Computed values

When MgGeO3 (ilmenite, R-3) is measured, the density is 4.97 g/cm³. DFT-r2SCAN predicts that LiNbO3-type MgGeO₃ has a ρ of 5.09 g cm⁻³ and a cohesive energy (E_coh) of 5.09 eV/atom.
r2SCAN+rVV10 predicts that rhombohedral Ba₃BiN (space group R3m) has a magnetization M of 0.00 μB per atom.
r2SCAN with independent particles and HSE06's gap, at 589 nm gives RbBr3 (space group Pnnm) a birefringence at 589 nm (if below the direct band gap) of 0.713 and a sub-direct-gap refractive index n(589 nm) of 2.09.
Experiment gives GeF2 (P212121) a volume of 16.73 Å³/atom (diffraction). DFT-r2SCAN predicts that orthorhombic GeF₂ (space group Ama2) (nonmagnetic calculation) has a cell volume per atom of 16.8 Å3/atom.
DFT-r2SCAN predicts that NiIn2 (space group I4/mcm) has a ρ of 8.62 g cm⁻³, a signed distance to the hull of all other phases (positive above) of 55 meV/atom, a cohesive energy (E_coh) of 3.29 eV/atom and a DOS at EF of 0.45 per eV per atom.
r2SCAN+U gives monoclinic Li₇Ni₃O₁₀ (space group C2/m) a cell volume per atom of 7.9 Å3/atom.
DFT-r2SCAN gives cubic WRuSi (space group F-43m) a cell volume per atom of 16.1 Å3/atom.
In experiments on unstrained Pd (Fm-3m), the volume is 14.75 Å³/atom (diffraction). PET-OMat-S (machine-learned potential) gives fcc Pd (uniaxially strained by +2.4% along [001]) a cell volume per atom of 15.4 Å3/atom.
DFT-PBE predicts that Ta3V2Ge3B (space group P63/mcm) has a ρ of 11.25 g cm⁻³, a signed distance to the hull of all other phases (positive above) of -60 meV/atom, a cohesive energy (E_coh) of 6.36 eV/atom and a DOS at EF of 0.59 per eV per atom.
PBE+D3(BJ) predicts that trigonal AgIn₃ (space group P-3m1) has a cell volume per atom of 23.4 Å3/atom.
r2SCAN, for the best-conducting or the mean polarisation gives hexagonal CaCdPb (space group P-62m) (remark: above a zero of ε1 at 0.34 eV that is too damped to count) a lowest plasmon energy (best-conducting or mean polarization) of 10.63 eV.
DFT-PBE gives MgHgSeTe (space group R3m) a lowest q = 0 optical phonon frequency ν_opt (minus sign if imaginary) of 35.45 cm^-1.